r2SCAN meta-GGA predicts that tetragonal CuBO4H4Cl (P4/n) has a phonon entropy Sph(50 K) of 11 J/(mol K), a phonon entropy Sph(100 K) of 40 J/(mol K), a phonon entropy Sph(200 K) of 98 J/(mol K), a phonon entropy Sph(298 K) of 148 J/(mol K), a phonon entropy Sph(600 K) of 271 J/(mol K) and a phonon entropy Sph(1000 K) of 381 J/(mol K).
r2SCAN meta-GGA gives monoclinic Ag2SrGeSe2S2 (C2) a phonon entropy Sph(50 K) of 64.0 J/(mol K), a phonon entropy Sph(100 K) of 143.2 J/(mol K), a phonon entropy Sph(200 K) of 254.4 J/(mol K), a phonon entropy Sph(298 K) of 328.0 J/(mol K), a phonon entropy Sph(600 K) of 463.2 J/(mol K) and a phonon entropy Sph(1000 K) of 564.0 J/(mol K).
r2SCAN meta-GGA gives tetragonal Ir2TiCa (P4/mmm) an energy above the convex hull of 33 meV/atom, an atomization energy per atom of 5.96 eV per atom, a total density of states (TDOS) at EF of 0.35 per eV per atom, a Sommerfeld parameter γ from the bare DOS at EF of 3.28 mJ/(mol K²), a D_calc of 11.48 g/cm^3 and a ΔHf (incl. SOC) of -0.689 eV per atom.
r2SCAN meta-GGA predicts that PbTaF7 (P21/m) has a phonon entropy Sph(50 K) of 36.9 J/(mol K), a phonon entropy Sph(100 K) of 90.9 J/(mol K), a phonon entropy Sph(200 K) of 180.9 J/(mol K), a phonon entropy Sph(298 K) of 251.1 J/(mol K), a phonon entropy Sph(600 K) of 393.3 J/(mol K) and a phonon entropy Sph(1000 K) of 504.0 J/(mol K).
r2SCAN meta-GGA gives tetragonal Fe5GeB2 (I4/mcm) an energy above the convex hull of 37 meV/atom, an atomization energy per atom of 5.11 eV per atom, a total density of states (TDOS) at EF of 0.47 per eV per atom, a Sommerfeld parameter γ from the bare DOS at EF of 8.88 mJ/(mol K²) and a D_calc of 7.55 g/cm^3.
r2SCAN meta-GGA gives tetragonal SnAl2Y (P4/mmm) an energy above the convex hull of 94 meV/atom, an atomization energy per atom of 4.02 eV per atom, a total density of states (TDOS) at EF of 0.48 per eV per atom, a Sommerfeld parameter γ from the bare DOS at EF of 4.52 mJ/(mol K²), a D_calc of 5.09 g/cm^3 and a ΔHf (incl. SOC) of -0.379 eV per atom.
r²SCAN+U predicts that NiAu2F8 (P21/c) has a phonon entropy Sph(50 K) of 35 J/(mol K), a phonon entropy Sph(100 K) of 97 J/(mol K), a phonon entropy Sph(200 K) of 206 J/(mol K), a phonon entropy Sph(298 K) of 290 J/(mol K), a phonon entropy Sph(600 K) of 462 J/(mol K) and a phonon entropy Sph(1000 K) of 597 J/(mol K).
r2SCAN meta-GGA gives orthorhombic Ca6Si5N2 (Pmmn) an energy above the convex hull of 44 meV/atom, an atomization energy per atom of 4.30 eV per atom, a total density of states (TDOS) at EF of 0.12 per eV per atom, a Sommerfeld parameter γ from the bare DOS at EF of 3.6 mJ/(mol K²) and a D_calc of 2.48 g/cm^3.
r2SCAN meta-GGA gives tetragonal Au3Zr5 (P4/mmm) an energy above the convex hull of 24 meV/atom, an atomization energy per atom of 5.30 eV per atom, a total density of states (TDOS) at EF of 0.60 per eV per atom, a Sommerfeld parameter γ from the bare DOS at EF of 11.28 mJ/(mol K²), a D_calc of 10.44 g/cm^3 and a ΔHf (incl. SOC) of -0.483 eV per atom.
r2SCAN meta-GGA predicts that NiAs-type PtSb has an energy above the convex hull of 12 meV/atom, an atomization energy per atom of 4.54 eV per atom, a total density of states (TDOS) at EF of 0.45 per eV per atom, a Sommerfeld parameter γ from the bare DOS at EF of 2.10 mJ/(mol K²), a D_calc of 12.59 g/cm^3 and a ΔHf (incl. SOC) of -0.392 eV per atom. In experiments on PtSb (P63/mmc), the formation enthalpy is -105 kJ/mol (298.15 K, direct synthesis calorimetry).
r2SCAN meta-GGA gives Ba2LaCu4O8 (Cmmm) an energy above the convex hull of 0.0 meV/atom, an atomization energy per atom of 4.96 eV per atom, a total density of states (TDOS) at EF of 0.14 per eV per atom, a Sommerfeld parameter γ from the bare DOS at EF of 5.0 mJ/(mol K²) and a D_calc of 6.32 g/cm^3.
r2SCAN meta-GGA predicts that tetragonal PtLa2N2 (I4/mmm) has an energy above the convex hull of 0.0 meV/atom, an atomization energy per atom of 6.06 eV per atom, a total density of states (TDOS) at EF of 0.03 per eV per atom, a Sommerfeld parameter γ from the bare DOS at EF of 0.35 mJ/(mol K²), a D_calc of 9.31 g/cm^3 and a ΔHf (incl. SOC) of -1.423 eV per atom.